Calculated properties

Task: estimate the DFT-r2SCAN result for orthorhombic NbVRe₂B₄ (space group Amm2).
Answer: ρ 11.57 g cm⁻³, mean nearest-neighbour distance 2.047 angstrom, cell length a 6.151 angstrom, unit-cell parameter b 3.126 angstrom, length of lattice vector c 8.351 angstrom and average distance between Re and its 7 nearest neighbours 2.340 angstrom

Q: What does r²SCAN+rVV10 give for HfMo2O8 (space group P-3m1)?
A: The volume is 15.3 Å³ per atom.

Q: What does DFT-PBEsol give for trigonal Ga₂Al₄Sb₃As₃ (space group P3m1)?
A: The volume is 25.8 Å³ per atom.

Task: estimate the HSE06+D3 result for 3R-MoSe₂ (space group R3m) (+1% uniaxial deformation along [11̄00]).
Answer: volume 20.2 Å³ per atom

Task: estimate the HSE06 with spin–orbit coupling result for a Ge/GaAs₀.₇₅P₀.₁₂₅Sb₀.₁₂₅ heterostructure (substrate: GaAs(110)) (remark: this method failed a lab check: barrier for electrons).
Answer: E_c(GaAs₀.₇₅P₀.₁₂₅Sb₀.₁₂₅) - E_c(Ge) 0.0545 eV

Q: What does r²SCAN with HSE06 band edges give for a missing Se atom (VSe) in monoclinic Ag₂Ga₂Se₃S (space group C2) (Wyckoff site 4c, atomic coordinates 0.24, 0.24, 0.27)?
A: The E(+2/0) - E_VBM is 0.54 eV, the E_CBM - E(+2/0) is 1.10 eV, the E(0/−1) - E_VBM is 1.30 eV and the E_CBM - E(0/−1) is 0.34 eV.

Q: What does r²SCAN+U give for Cs2NpO2Br4 (space group C2/m)?
A: The O 2p orbital occupancy per atom is 4.2, the occupied O 2p band centre relative to the VBM is -3.24 eV, the Br 4p orbital occupancy per atom is 5.5 and the occupied Br 4p band centre relative to the VBM is -0.99 eV.

Q: What does r²SCAN+rVV10 give for FeVTe2 (space group P21/c)?
A: The magnitude of the spin contribution to the iron magnetic moment in the presence of SOC is 2.89 μ_B and the magnitude of the spin contribution to the vanadium magnetic moment in the presence of SOC is 2.04 μ_B.

Task: estimate the HSEsol result for orthorhombic CaAlO(BO₃) (space group Ccc2) (remark: without LO-TO splitting).
Answer: highest Γ-point phonon frequency 1417 1/cm

Q: What does DFT-r2SCAN give for SrSiO3 (space group P-1) (at 600 K)?
A: The κ_lat (a axis) is 1.4 W/(m·K), the κ_L along b is 1.4 W/(m·K) and the LTC along the c-axis is 1.4 W/(m·K).

Q: What does DFT-HSE06 give for a missing O atom (VO) in palmierite-type Ba₃(PO₄)₂ (18h site at (0.15, 0.85, 0.57)) (remark: further charges may be stable)?
A: The E(+2/0) - E_VBM is 3.12 eV and the E_CBM - E(+2/0) is 3.88 eV.

Q: What does r²SCAN+rVV10 give for monoclinic CrGaSe₃ (space group P2₁/m) (ferromagnetic)?
A: The volume is 23.5 Å³ per atom.
Experimentally, CrGaSe3 (Pnma) has a volume of 23.41 Å³/atom (diffraction).

Q: What does DFT-r2SCAN give for tetragonal Pt₄Au₅ (space group I4/mmm)?
A: The ε″ (interband, 0.5 eV) is 60, the ε″ (interband, 0.75 eV) is 40, the ε″ (interband, 1 eV) is 38, the ε″ (interband, 1.25 eV) is 32, the ε″ (interband, 1.5 eV) is 26 and the ε″ (interband, 2 eV) is 19.

Task: estimate the DFT-PBEsol result for cubic In₄AsBi₃ (space group P4̄3m) (at the lattice parameters of Ga₄AsBi₃).
Answer: lowest Γ-point phonon frequency excluding acoustic modes (imaginary reported as negative) -42.66 1/cm

Task: estimate the DFT-r2SCAN result for MgRuO4 (space group P2/c) (remark: With all its spins parallel, the crystal lies 55 meV per spin above this order in r2SCAN, which is far more than in the model. So its spins don't follow the model, and none of these values can be relied on).
Answer: mean combined spin moment of each Ru atom and the polarization it induces 1.71 μ_B

Task: estimate the DFT-r2SCAN result for trigonal NaBaIrF₆ (space group P312).
Answer: ΔE_f -2.78 eV per atom

Q: What does DFT-HSE06 give for triclinic Rb₃CrNb₄(PO₄)₈ (space group P1) (remark: the magnetic order is undecided)?
A: The largest atomic magnetic moment is 3.07 μ_B, the spontaneous magnetization is 0.08 T and the energy gain of the FM state over the most stable alternative spin configuration is 1 meV per magnetic atom.

Task: estimate the CAM-B3LYP result for rhombohedral GaN (space group R3m) (5 GPa).
Answer: calculated E_g (direct) 6.350 eV
Experimentally, GaN (P63mc) at ambient pressure has a band gap of 3.45 eV (298 K, direct).

Task: estimate the DFT-r2SCAN result for orthorhombic Li₂Sm₂Ge₃ (space group Cmcm).
Answer: modulus of rigidity (G) 52.9 GPa, tensile modulus 126 GPa, ν 0.19, ρ 6.35 g cm⁻³, K 68.4 GPa and A^U 0.28

Q: What does r²SCAN with HSE06 band edges give for a substitutional Er impurity at the Y site (ErY) in orthorhombic YBO₂Se (space group Cmc2₁) (remark: 4f levels left out)?
A: The E(+1/0) - E_VBM is 0.06 eV and the E_CBM - E(+1/0) is 3.22 eV.

Q: What does r²SCAN+U give for monoclinic Ca₂CoHfO₆ (space group P2₁/c)?
A: The electron effective mass along a direction 6° from the reciprocal axis c* is 1.2 m₀, the m_e* (6° from [100]) is 4.7 m₀ and the m_e* along b is 11 m₀.

Task: estimate the r²SCAN+rVV10 result for amorphous 46HfO₂·36SiO₂·18ZrO₂ (remark: a learned potential made the glass).
Answer: ⟨Z*⟩ of Hf 4.79 e, ⟨Z*⟩ of O -2.18 e, ⟨Z*⟩ of Si 3.53 e and ⟨Z*⟩ of Zr 4.82 e

Q: What does HSE06+D3 give for a two-dimensional structure of monoclinic LiTlCl₄ (space group C2/m) (2L)?
A: The cleaving energy is 0.15 J m-2.

Q: What does DFT-r2SCAN give for hexagonal Sr₂Mg₆Ge₃ (space group P6̄2m)?
A: The bulk resistivity times mean free path along the axis where the product is largest is 68.8 ×10⁻¹⁶ Ω m².